Calculations on MnPtSe₃ (space group R-3) with r²SCAN+rVV10 yield a largest local moment of 4.18 Bohr magnetons, a net magnetization of 0.00 T and an energy change from FM to the most stable non-FM ordering of -79 meV per magnetic atom. Calculations on sodium ferrite (space group I-42d) with HSE06 yield a largest local moment of 3.73 Bohr magnetons, a net magnetization of 0.00 T and an energy change from FM to the most stable non-FM ordering of -284 meV per magnetic atom. Experimentally, NaFeO2 (R-3m) has a saturation moment per atom of 1.25 μB (in a saturating field, pulsed-field magnetization to 25 T). Experimentally, NaFeO2 (β, Pna21) has an ordered moment of 4.2 μB (for Fe, 290 K). With r²SCAN, we obtain for LiMoN2 (space group R3m) (remark: the magnetic order is undecided) a largest local moment of 0.12 Bohr magnetons, a net magnetization of 0.09 T, an absolute value of the spin polarization at E_F of 32 % and an energy change from FM to the most stable non-FM ordering of 1.6 meV per magnetic atom. With r²SCAN, we obtain for Y₃Rh (space group Pnma) a largest local moment of 0.05 Bohr magnetons, a net magnetization of 0.06 T, an absolute value of the spin polarization at E_F of 5 % and an energy change from FM to the most stable non-FM ordering of 8 meV per magnetic atom. With r²SCAN, we obtain for Co₂Ni₄B₃ (space group I4/mcm) a largest local moment of 1.47 Bohr magnetons, a net magnetization of 0.00 T, an absolute value of the spin polarization at E_F of 0.0 % and an energy change from FM to the most stable non-FM ordering of -25 meV per magnetic atom. With r²SCAN+rVV10, we obtain for MgMn4Se5 (space group I-4) a largest local moment of 4.24 Bohr magnetons, a net magnetization of 0.00 T and an energy change from FM to the most stable non-FM ordering of -115 meV per magnetic atom. With r²SCAN+U, we obtain for FeVO₃ (space group R32) a largest local moment of 3.92 Bohr magnetons, a net magnetization of 0.69 T and an energy change from FM to the most stable non-FM ordering of -129 meV per magnetic atom. Measurements on FeVO3 (phase not stated) find a saturation moment per atom of 0.03 μB (4.2 K, at 11 kG, weak net moment, vibrating coil magnetometer). Calculations on Cu₃CoGe₄O₁₂ (space group Im-3) with r²SCAN yield a largest local moment of 2.68 Bohr magnetons, a net magnetization of 0.38 T and an energy change from FM to the most stable non-FM ordering of 2 meV per magnetic atom. With r²SCAN+U, we obtain for cobalt(III) fluoride (space group I4/m) a largest local moment of 3.10 Bohr magnetons, a net magnetization of 0.00 T and an energy change from FM to the most stable non-FM ordering of -182 meV per magnetic atom. Experiment gives CoF3 (R-3c) an ordered moment of 4.4 μB (for Co, 4.2 K). Calculations on Pd₂MnIn (space group I4/mmm) with PBE yield a largest local moment of 3.99 Bohr magnetons, a net magnetization of 0.00 T, an absolute value of the spin polarization at E_F of 0.0 % and an energy change from FM to the most stable non-FM ordering of -5 meV per magnetic atom. When Pd2MnIn (Fm-3m) is measured, the ordered moment is 4.3 μB (powder, for Mn, neutron diffraction). Calculations on V₃AuC (space group Pm-3m) with r²SCAN yield a largest local moment of 0.98 Bohr magnetons, a net magnetization of 0.00 T, an absolute value of the spin polarization at E_F of 0.0 % and an energy change from FM to the most stable non-FM ordering of -39 meV per magnetic atom. Calculations on Ta₂Co₃Ir (space group P-3m1) with PBE yield a largest local moment of 0.82 Bohr magnetons, a net magnetization of 0.00 T, an absolute value of the spin polarization at E_F of 0.0 % and an energy change from FM to the most stable non-FM ordering of -5 meV per magnetic atom. Calculations on Pr₂Co₂SiC (space group Immm) with r²SCAN (remark: 4f moments left out) yield a largest local moment of 0.77 Bohr magnetons, a net magnetization of 0.00 T, an absolute value of the spin polarization at E_F of 0.0 % and an energy change from FM to the most stable non-FM ordering of -18 meV per magnetic atom. Calculations on Ce₃GeC (space group Pm-3m) with r²SCAN yield a largest local moment of 0.68 Bohr magnetons, a net magnetization of 0.25 T, an absolute value of the spin polarization at E_F of 1 % and an energy change from FM to the most stable non-FM ordering of 28 meV per magnetic atom. With r²SCAN+U, we obtain for LiGdTi₂O₆ (space group Pmn2₁) (remark: the magnetic order is undecided) a largest local moment of 6.86 Bohr magnetons, a net magnetization of 0.74 T and an energy change from FM to the most stable non-FM ordering of 0.0 meV per magnetic atom. Calculations on BaPaP2 (space group R-3m) with r²SCAN (remark: the magnetic order is undecided) yield a largest local moment of 0.46 Bohr magnetons, a net magnetization of 0.00 T, an absolute value of the spin polarization at E_F of 0.0 % and an energy change from FM to the most stable non-FM ordering of -3 meV per magnetic atom. Calculations on LiMnO3 (space group C2/m) with HSE06 yield a largest local moment of 2.50 Bohr magnetons and a net magnetization of 0.00 T. With r²SCAN, we obtain for RbCr₃O₈ (space group C2/m) a largest local moment of 2.22 Bohr magnetons, a net magnetization of 0.00 T and an energy change from FM to the most stable non-FM ordering of -13 meV per magnetic atom. Calculations on Na7Fe2O2F9 (space group C2/m) with r²SCAN+U yield a largest local moment of 3.94 Bohr magnetons, a net magnetization of 0.00 T and an energy change from FM to the most stable non-FM ordering of -28 meV per magnetic atom. With r²SCAN+rVV10, we obtain for Re3O5Cl8 (space group C2) (remark: the magnetic order is undecided) a largest local moment of 0.36 Bohr magnetons, a net magnetization of 0.04 T and an absolute value of the spin polarization at E_F of 57 %. Calculations on TbFeC₂ (space group Amm2) with r²SCAN (remark: 4f moments left out) yield a largest local moment of 1.81 Bohr magnetons, a net magnetization of 0.00 T, an absolute value of the spin polarization at E_F of 0.0 % and an energy change from FM to the most stable non-FM ordering of -34 meV per magnetic atom. With HSE06+D3, we obtain for K2TcCl6 (space group Fm-3m) a largest local moment of 2.10 Bohr magnetons, a net magnetization of 0.00 T and an energy change from FM to the most stable non-FM ordering of -10 meV per magnetic atom. With r²SCAN, we obtain for TiFeH₄ (space group Cmcm) a largest local moment of 0.90 Bohr magnetons, a net magnetization of 0.60 T, an absolute value of the spin polarization at E_F of 100 % and an energy change from FM to the most stable non-FM ordering of 19.3 meV per magnetic atom. With r²SCAN+U, we obtain for cobalt(II) chromate (space group I-4) a largest local moment of 2.46 Bohr magnetons, a net magnetization of 0.00 T and an energy change from FM to the most stable non-FM ordering of -8.6 meV per magnetic atom. Calculations on lead nickelate (space group R-3) with r²SCAN+U yield a largest local moment of 1.70 Bohr magnetons, a net magnetization of 0.00 T and an energy change from FM to the most stable non-FM ordering of -4 meV per magnetic atom. Calculations on BaFe₂O₂Se₂ (space group C2/m) with r²SCAN yield a largest local moment of 3.24 Bohr magnetons, a net magnetization of 0.00 T and an energy change from FM to the most stable non-FM ordering of -493 meV per magnetic atom. Calculations on CeIr₂B₂C (space group I4/mmm) with r²SCAN yield a largest local moment of 0.46 Bohr magnetons, a net magnetization of 0.00 T, an absolute value of the spin polarization at E_F of 0.0 % and an energy change from FM to the most stable non-FM ordering of -9 meV per magnetic atom. With r²SCAN, we obtain for Zr₂Co₃Os (space group R-3m) a largest local moment of 1.57 Bohr magnetons, a net magnetization of 0.52 T, an absolute value of the spin polarization at E_F of 13 % and an energy change from FM to the most stable non-FM ordering of 23 meV per magnetic atom. With r²SCAN, we obtain for Nb2Mn4Si5 (space group Ibam) a largest local moment of 2.62 Bohr magnetons, a net magnetization of 0.00 T, an absolute value of the spin polarization at E_F of 0.0 % and an energy change from FM to the most stable non-FM ordering of -48 meV per magnetic atom. With r²SCAN, we obtain for Ba₄Cu₃SnO₉ (space group Pm-3n) a largest local moment of 0.50 Bohr magnetons, a net magnetization of 0.00 T and an energy change from FM to the most stable non-FM ordering of -74 meV per magnetic atom. Calculations on BaTcSbF (space group P4/nmm) with r²SCAN (remark: the magnetic order is undecided) yield a largest local moment of 1.06 Bohr magnetons, a net magnetization of 0.13 T, an absolute value of the spin polarization at E_F of 12 % and an energy change from FM to the most stable non-FM ordering of 0.0 meV per magnetic atom. Calculations on FeClF₂ (space group P42₁2) with r²SCAN+rVV10 yield a largest local moment of 3.85 Bohr magnetons, a net magnetization of 0.00 T and an energy change from FM to the most stable non-FM ordering of -170 meV per magnetic atom.